| Compound | Symmetry | Case | Method | Remark | Result | measured |
|---|---|---|---|---|---|---|
| L12 Pt3Ti(221) | Pm-3m | - | DFT-r2SCAN | - | workfunction 4.8 eV | Pt3Ti (Pm-3m): work function 5.02 eV (single crystal, (111) face, ultraviolet photoelectron spectroscopy) |
| trigonal Cu2ScLaSi2 | P-3m1 | - | DFT-r2SCAN | - | La 5d partial density of states at the Fermi level per eV per La atom 0.66; La 4f partial density of states at the Fermi level per eV per La atom 0.040; Sc 3d partial density of states at the Fermi level per eV per Sc atom 0.56; Cu 3d partial density of states at the Fermi level per eV per Cu atom 0.11; Si 3p partial density of states at the Fermi level per eV per Si atom 0.18 | - |
| triclinic C16H17F3N2O2 | P-1 | - | r²SCAN+rVV10 | - | average volume of carbon atoms by Bader partitioning 9.0 Å3; average volume of hydrogen atoms by Bader partitioning 6.5 Å3; average volume of oxygen atoms by Bader partitioning 16.0 Å3; average volume of nitrogen atoms by Bader partitioning 12.0 Å3; average volume of fluorine atoms by Bader partitioning 14.9 Å3 | - |
| Sn3Se4 | Pbam | - | DFT-HSE06 | - | computed VBM–CBM gap 0.5 eV | - |
| tetragonal Rh2IrYC | P4/mmm | - | MS1 | - | mean atomic volume 14 Å3/atom | - |
| tetragonal GaIn5F8 | I-4 | mobile electrons | r²SCAN + spin-orbit coupling | - | S at carrier concentration 1e+18 cm⁻³ and T = 600 K -639 μV/K; S at carrier concentration 1e+19 cm⁻³ and T = 600 K -441 μV/K; S at carrier concentration 1e+20 cm⁻³ and T = 600 K -248 μV/K; S at carrier concentration 1e+21 cm⁻³ and T = 600 K -83 μV/K | - |
| monoclinic KNO2 | Cm | neutral V(K), K-rich | DFT-r2SCAN | - | formation energy E_f 4.5 eV | - |
| trigonal In3N | P3m1 | - | DFT-r2SCAN | - | mean atomic volume 21 Å3/atom | - |
| trigonal ZrHgTeO6 | P-31c | - | DFT-r2SCAN | - | E_hull 67 meV per atom; cohesive energy of the solid 4.56 eV/atom; density ρ 7.02 g cm⁻³; formation energy per atom including spin-orbit coupling -1.720 eV/atom | - |
| Sr(N3)2 | Fddd | (011) surface, ending in N over N, N and Sr | DFT-r2SCAN | - | outward displacement of the outermost N atoms relative to the slab centre -0.11 Å | - |
| monoclinic Sn2Ba3P4 | P21/c | neutral V(Sn), site 4e at 0.32 0.74 0.89, Sn-rich | r²SCAN+rVV10 | ends as P on Sn's site beside a vacancy of P | net magnetic moment change Δμ 0.0 μ_B | - |
| trigonal HfCs2F6 | P-3m1 | mobile electrons | r²SCAN + spin-orbit coupling | - | S at carrier concentration 1e+18 cm⁻³ and T = 300 K -508 μV/K; S at carrier concentration 1e+19 cm⁻³ and T = 300 K -313 μV/K; S at carrier concentration 1e+20 cm⁻³ and T = 300 K -146 μV/K; S at carrier concentration 1e+21 cm⁻³ and T = 300 K -76 μV/K | - |
| hexagonal InAg5Mg3 | P63/mcm | - | DFT-r2SCAN | - | mean Bader charge on magnesium atoms 1.57 e; mean Bader charge on silver atoms -0.91 e; mean Bader charge on indium atoms -0.16 e | - |
| trigonal InRbGeBr6 | P312 | - | PET-OMat-S (machine-learned potential) | - | compression modulus 11 GPa | - |
| monoclinic Pd2Ni2TiHf2As4 | Pm | - | DFT-r2SCAN | metallic, and in good metals electrons carry most of the heat | K/G 2.34; longitudinal sound velocity vL 4.87 km/s; transverse wave speed cT 2.54 km/s; mean sound velocity vm 2.84 km/s; θ_Debye 333 K; amorphous limit of the lattice thermal conductivity 0.85 W m⁻¹ K⁻¹ | - |
| SrSn(111) (Cmcm)/BaSrTi2O6(100) (I4mm) [perovskite (110)] | - | - | r²SCAN+rVV10 | - | shortest interatomic distance across the interface 2.44 Å; interface dipole barrier -0.35 eV | - |
| orthorhombic Zn4AuNi3Sr2 | Amm2 | - | r²SCAN+rVV10 | - | E_form -0.2 eV/atom | - |
| Bi2OSe2 | P4/nmm | - | r²SCAN+rVV10 | - | K/G 2.64; longitudinal sound velocity vL 3.45 km/s; transverse wave speed cT 1.73 km/s; mean sound velocity vm 1.94 km/s; θ_Debye 201 K; amorphous limit of the lattice thermal conductivity 0.46 W m⁻¹ K⁻¹ | - |
| Nb2Cr3Ir | P63/mmc | - | DFT-r2SCAN | - | CIE 1976 lightness 81; a* value 1; CIE 1976 b* coordinate 1; CIELAB chroma C* 1 | - |
| monoclinic CaBaTe2 | C2/m | - | r²SCAN+rVV10 | - | average volume of barium atoms by Bader partitioning 28.4 Å3; average volume of calcium atoms by Bader partitioning 15.8 Å3; average volume of tellurium atoms by Bader partitioning 52.8 Å3 | - |
| tetragonal Pd2CaSi2 | P4/nmm | - | DFT-r2SCAN | - | reflectivity at 450 nm 51 %; reflectivity at 550 nm 67 %; reflectivity at 633 nm 72 %; reflectivity at 650 nm 72 % | - |
| rhombohedral PtNi6Ca3C2 | R-3m | - | DFT-r2SCAN | - | ħω_p (intraband, unscreened) 2.10 eV; plasmonic quality factor −ε1/ε2 at 633 nm 0.01; fraction of incident sunlight absorbed by an opaque specimen 46 %; daylight transmittance of a 10 nm film 28 %; width of the hyperbolic frequency range 0.00 eV; mean imaginary part of the interband dielectric function from 800 to 2500 nm 35 | - |
| Mn3Sn(PO4)4 | Pm | - | r²SCAN+U | - | me* along b 1.0 m_e; effective mass of electrons along the crystallographic c axis 18 m_e | - |
| Sr2AlZrS5 | Cmc21 | - | DFT-r2SCAN | - | minimum aluminum–sulfur bond distance d_min 2.19 Å; minimum zirconium–sulfur bond distance d_min 2.50 Å; minimum strontium–sulfur bond distance d_min 2.97 Å | - |